Calculated properties

Mg2Ge2PN3 in C2
functional: PET-OMAD-S (machine-learned potential)
isotropically averaged linear thermal expansion coefficient (TEC) at 300 K: 6.040 ppm/K
macroscopic Grüneisen parameter at 300 K: 0.900
C_p at 300 K: 152.64 J/(mol K)
S(298.15 K): 145.68 J/(mol K)

MgO in Fm-3m
functional: DFT (LDA)
isotropically averaged linear thermal expansion coefficient (TEC) at 300 K: 9.883 ppm/K
macroscopic Grüneisen parameter at 300 K: 1.528
C_p at 300 K: 37.00 J/(mol K)
S(298.15 K): 26.34 J/(mol K)
expt.: linear thermal expansion coefficient = 13.5 10⁻⁶/K (average), Grüneisen parameter = 1.523 (rock salt, 293 K), heat capacity = 37.8 J/(mol K) (periclase, 298 K), standard entropy = 26.94 J/(mol K) (298.15 K)

rock-salt muriate of potash (KCl)
functional: PET-OMAD-S (machine-learned potential)
isotropically averaged linear thermal expansion coefficient (TEC) at 300 K: 40.18 ppm/K
macroscopic Grüneisen parameter at 300 K: 1.633
C_p at 300 K: 51.50 J/(mol K)
S(298.15 K): 84.28 J/(mol K)
expt.: linear thermal expansion coefficient = 36 10⁻⁶/K (sylvite), Grüneisen parameter = 1.45 (halite), heat capacity = 51.3 J/(mol K) (298.15 K, evaluated compilation), standard entropy = 19.8 cal/(mol K) (298 K, heat capacity integration)

tetragonal zirconium(II) hydride (ZrH2)
functional: DFT (PBEsol)
isotropically averaged linear thermal expansion coefficient (TEC) at 300 K: 5.485 ppm/K
macroscopic Grüneisen parameter at 300 K: 1.246
C_p at 300 K: 29.658 J/(mol K)
S(298.15 K): 33.54 J/(mol K)
expt.: linear thermal expansion coefficient = 9.3 10⁻⁶/K (polycrystal, 297 to 573 K, X-ray diffraction), heat capacity = 31 J/(mol K) (single crystal, 298 K), standard entropy = 35 J/(mol K) (single crystal, 298 K)

TaMn in Pm3̄m, no. 221
functional: DFT (PBEsol)
isotropically averaged linear thermal expansion coefficient (TEC) at 300 K: 5.682 ppm/K
macroscopic Grüneisen parameter at 300 K: 1.602
C_p at 300 K: 46.70 J/(mol K)
S(298.15 K): 57.70 J/(mol K)

wurtzite gallium monophosphide (GaP) in P6₃mc, no. 186
functional: PET-OMAD-S (machine-learned potential)
isotropically averaged linear thermal expansion coefficient (TEC) at 300 K: 5.488 ppm/K
macroscopic Grüneisen parameter at 300 K: 0.707
C_p at 300 K: 44.10 J/(mol K)
S(298.15 K): 54.84 J/(mol K)
expt.: GaP (F-43m): Grüneisen parameter = 0.76 (high-temperature value, thermal expansion); GaP (cubic, F-43m): heat capacity = 43.8 J/(mol K); GaP (sphalerite, F-43m): standard entropy = 12.9 cal/(mol K) (298 K, from cell with black phosphorus, emf); GaP (zincblende, F-43m): linear thermal expansion coefficient = 5.3 10⁻⁶/K (300 K)

NiIn₂ in Fm3̄m, no. 225
functional: PET-OMAD-S (machine-learned potential)
isotropically averaged linear thermal expansion coefficient (TEC) at 300 K: 17.25 ppm/K
macroscopic Grüneisen parameter at 300 K: 2.150
C_p at 300 K: 74.52 J/(mol K)
S(298.15 K): 115.68 J/(mol K)

silver gallium ditelluride (AgGaTe2) in I4̄2d, no. 122
functional: DFT (PBEsol)
isotropically averaged linear thermal expansion coefficient (TEC) at 300 K: 6.489 ppm/K
macroscopic Grüneisen parameter at 300 K: 0.710
C_p at 300 K: 96.96 J/(mol K)
S(298.15 K): 177.44 J/(mol K)
expt.: linear thermal expansion coefficient = 4.2 10⁻⁶/K, standard entropy = 186.8 J/(mol K) (298 K, EMF)

YScP₂ in P4/mmm, no. 123
functional: PET-OMAD-S (machine-learned potential)
isotropically averaged linear thermal expansion coefficient (TEC) at 300 K: 12.86 ppm/K
macroscopic Grüneisen parameter at 300 K: 1.868
C_p at 300 K: 92.20 J/(mol K)
S(298.15 K): 105.96 J/(mol K)

rock-salt caesium fluoride (CsF) in Fm3̄m, no. 225
functional: DFT (r2SCAN)
isotropically averaged linear thermal expansion coefficient (TEC) at 300 K: 31.80 ppm/K
macroscopic Grüneisen parameter at 300 K: 1.690
C_p at 300 K: 50.88 J/(mol K)
S(298.15 K): 91.20 J/(mol K)
expt.: linear thermal expansion coefficient = 33.6 10⁻⁶/K (NaCl structure, 250 K), Grüneisen parameter = 1.49 (298.15 K, thermodynamic), heat capacity = 51.09 J/(mol K) (298 K), standard entropy = 92.8 J/(mol K) (298 K)

BaSr₂Si₆ in R3̄, no. 148
functional: DFT (r2SCAN)
isotropically averaged linear thermal expansion coefficient (TEC) at 300 K: 10.37 ppm/K
macroscopic Grüneisen parameter at 300 K: 1.130
C_p at 300 K: 206.01 J/(mol K)
S(298.15 K): 265.05 J/(mol K)

scheelite-type scandium orthovanadate (ScVO4)
functional: PET-OMAD-S (machine-learned potential)
isotropically averaged linear thermal expansion coefficient (TEC) at 300 K: 6.935 ppm/K
macroscopic Grüneisen parameter at 300 K: 1.160
C_p at 300 K: 111.54 J/(mol K)
S(298.15 K): 103.50 J/(mol K)
expt.: ScVO4 (zircon, I41/amd): linear thermal expansion coefficient = 12.95 10⁻⁶/K (along c, 293 to 1473 K, high-temperature XRD)